Simulation summary

## sodium strontium bismuth oxide Na3SrBiO5 (P-1)
DFT-r2SCAN results
volume per atom: 14.2 A^3/atom

## Ti2V3C3N2 (I4/mmm)
DFT-r2SCAN results
crystallographic density D_x: 5.66 g/cm³
formation energy ΔE_cp relative to the most competing phases: 59 meV/atom
cohesive energy: 6.66 eV/atom
electronic DOS g(E_F): 0.52 per eV per atom

## KBrO3 (R3m)
DFT-HSE06 results
computed lowest direct bandgap: 5.19 eV

## magnesium tin nitride MgSnN2 (R-3m)
HSE06@PBE results
computed smallest direct gap: 3.265 eV
expt.: MgSnN2 (alloy, Fm-3m): band gap 2.3 eV

## Ca-Mg-Ni-Al compound CaMgNiAl3 (Cmcm)
phonons alone in r2SCAN, at 300 K results
r2SCAN electron mean free path at 300 K: 12.7 nm

## Ag3I2Cl (R3m)
r2SCAN+D4 results
E_f: -0.38 eV/atom

## alpha-LaC2, under biaxial strain of +2% in the (001) plane
DFT-PBEsol results
strain perpendicular to the (001) plane: -0.258 %

## Al2PAs (P-4m2), +2% biaxial (001) strain at constant perpendicular cell length
HSE06@PBE results
computed smallest direct gap: 2.101 eV

## B2 ZrRu (Pm-3m)
DFT-PBEsol results
computed VBM–CBM gap: 0.00 eV

## Al2AsSb (P-4m2), under biaxial strain of -2% in the (001) plane
PBEsol on HSE06 bands + spin-orbit coupling results
remark: doubtful
μ_p at 300 K (isotropic average): 798.3 cm2/V·s
⟨μ_h⟩ in the strained plane (300 K): 923.2 cm2/V·s
hole mobility perpendicular to the strained plane at 300 K: 548.6 cm2/V·s

## Ga2Al4N3Sb3 (P3m1), P = 1.5 GPa
DFT-r2SCAN results
N(E) within ~0.4 eV of E_F: 0.262 states/eV per atom

## Hg3C2H2 (I213)
r2SCAN+rVV10 results
crystallographic density D_x: 3.40 g/cm³
formation energy ΔE_cp relative to the most competing phases: 739 meV/atom
cohesive energy: 2.54 eV/atom

## CaSiO3 (I4/mcm)
DFT-HSE06 results
computed lowest direct bandgap: 5.98 eV

## SrTiO3 (P4mm)
MACE-MPA-0 (machine-learned potential) results
volume per atom: 12.3 A^3/atom
expt.: SrTiO3 (Pm-3m): volume 11.91 Å³/atom (diffraction)

## RuRh (R-3m)
DFT-PBEsol results
in-plane ρ_0 × λ (⊥ c): 3.782 10⁻¹⁶ Ω m²
c-axis resistivity–mean free path product: 4.776 10⁻¹⁶ Ω m²

## orthorhombic PtSi
DFT-PBEsol results
N(E) within ~0.2 eV of E_F: 0.225 states/eV per atom
Voigt–Reuss–Hill shear modulus: 76.23 GPa
Hill-averaged Young's modulus: 202.6 GPa
polycrystalline Poisson's ratio ν (Hill average): 0.329
polycrystalline P-wave velocity: 4.899 km/s
polycrystalline transverse sound velocity: 2.475 km/s

## Ag3CuI3Br (R3m)
DFT-HSE06 results
computed VBM–CBM gap: 2.32 eV

## TlPF6 (R-3)
DFT-r2SCAN results
crystallographic density D_x: 5.04 g/cm³
formation energy ΔE_cp relative to the most competing phases: -142 meV/atom
cohesive energy: 4.05 eV/atom
expt.: TlPF6 (phase not stated): density 4.6 g/cm³ (298 K)

## Li8OF3 (R-3m), wavelength: 633, thickness: 10
PBE, from the optical spectrum results
plasma frequency ω_p of the free electrons: 3.77 eV

## zinc-blende AlP (F-43m), +1% uniaxial strain along [111]
LAK results
E_strained − E_unstrained: 1.093 meV/atom
σ (uniaxial, tension positive): 1.702 GPa

## tin oxide SnO (P2_1/c)
DFT-HSE06 results
computed lowest direct bandgap: 1.94 eV
expt.: SnO (P4/nmm): smallest direct gap 2.5 eV

## otavite (CdCO3), neutral carbon-site vacancy, 30 atoms/cell
DFT-PBEsol results
average outward displacement of the defect's nearest neighbors: -0.481 Å
maximum host-atom displacement: 1.161 Å

## Co7Si4 (P-6m2), no spin
DFT (LDA) results
remark: doubtful: the average over energy may be far from the value at the Fermi level itself, and can even change the other way
N(E) within ~0.4 eV of E_F: 1.134 states/eV per atom

## rubidium chromium tungsten oxide Rb2CrW2O8 (C2/m)
DFT-r2SCAN results
volume per atom: 16.6 A^3/atom

## zinc oxide ZnO (P6_3mc)
DFT-HSE06 results
E_f: -1.54 eV/atom
expt.: ZnO (wurtzite, P63mc): formation enthalpy -83.2 kcal/mol

## Bi3O3(OH)S (C2/m)
r2SCAN+rVV10 results
E_f: -1.16 eV/atom

## gallium indium nitride GaInN2 (P3m1)
SCAN results
volume per atom: 13.4 A^3/atom

## ZnAlAsTe (Pmn21)
r2SCANh results
volume per atom: 25.4 A^3/atom

## rock-salt HfC (Fm-3m), at 8 GPa
PBE+SOC results
N(E) within ~0.2 eV of E_F: 0.133 states/eV per atom

## molybdenum rhodium boride MoRh2B2 (Cc)
DFT-r2SCAN results
crystallographic density D_x: 9.86 g/cm³
formation energy ΔE_cp relative to the most competing phases: 92 meV/atom
cohesive energy: 6.12 eV/atom
electronic DOS g(E_F): 0.48 per eV per atom

## BAsO4 (I-4), keeping the BPO4 lattice
DFT-PBEsol results
⟨d_NN⟩: 1.506 Å
average nearest-neighbor distance at the 4-coordinate As site: 1.706 Å

## lutetium tantalum oxide LuTaO4 (C2/m), temperature: 300
Boltzmann equation in PET-MAD, on a structure that the potential relaxed and DFT didn't results
wave-like tunneling fraction of κ_L at 300 K from the Boltzmann transport equation with a machine learning potential: 5 %
Γ_4ph/Γ_total of heat-carrying modes (300 K, BTE, ML potential): 8 %
phonon mean free path at 50% cumulative lattice thermal conductivity at 300 K (BTE, machine-learning potential): 26.6 nm